First-principles data

DFT (LDA) gives B4 MgSe (at p = 4.5 GPa) a volume of 23.5 Å³ per atom.
DFT-r2SCAN gives Be₂SiP₃ (space group Imm2) a volume of 16.2 Å³ per atom.
DFT-r2SCAN gives RaPd2Ge (space group Pmmn) a volume of 24.5 Å³ per atom.
r2SCAN+rVV10 predicts that RuPo₂ (space group P31m) has a volume of 26.5 Å³ per atom.
DFT-r2SCAN gives antifluorite Na2Se (space group Fm-3m) a volume of 25.9 Å³ per atom. Experiment gives it a volume of 26.31 Å³/atom (diffraction).
DFT-PBEsol predicts that Sr₂NI (space group R3̄m) has a volume of 26.2 Å³ per atom. Experimentally, Sr2NI (R-3m) has a volume of 26.69 Å³/atom (150 K, diffraction).
PET-OMAD-S (machine-learned potential) predicts that C15 HfW2 (space group Fd-3m) (+0.5% uniaxial strain along [111]) has a volume of 17.9 Å³ per atom. As measured, unstrained HfW2 (Fd-3m) has a volume of 18.08 Å³/atom (diffraction).
PET-OMAD-S (machine-learned potential) predicts that TiRh₂In (space group Fm3̄m) has a volume of 15.2 Å³ per atom.